Calculated properties

compound & space group & system & measured & theory & computed E$_g$ [eV] \\
\hline
Ta$_3$VO$_{10}$ & Amm2, No. 38 & +2.25% biaxial strain in the (100) plane, other dimensions held & - & PBE & 1.67 \\
ThNCl & P4/nmm & - & band gap = 3.79 eV (UV-vis diffuse reflectance) & HSE06 & 3.70 \\
CaRh$_2$Si$_2$ & I4/mmm, No. 139 & - & - & r2SCAN & 0.00 \\
GaBP2 & P3m1 & - & - & HSE06@PBE & 1.02 \\
tetragonal PdO & P4$_2$/mmc, No. 131 & no spin & PdO (P42/mmc): band gap = 1.0 eV & r2SCAN & 0.00 \\
In$_2$PAs & P3m1, No. 156 & - & - & PBEsol0 & 1.33 \\
CaBr$_2$ & Fm$\bar{3}$m, No. 225 & - & - & HSE06@PBE & 5.06 \\
GdRh$_5$Tl$_4$ & P4/m, No. 83 & - & - & r2SCAN & 0.00 \\